Reported measurements

YMnAsO (P4/nmm, 8 atoms per cell, quoted from Nientiedt et al. 1997) | measured | unit cell volume 137 Å³
TlBa2CaCu2O7 (P4/mmm, 13 atoms per cell) | measured | unit cell volume 189.7 Å³
Rb (bcc, Im-3m, 2 atoms per cell, 298 K) | measured | unit cell volume 185 Å³
CeO2 (cerianite, Fm-3m, 12 atoms per cell) | measured | unit cell volume 158.4 Å³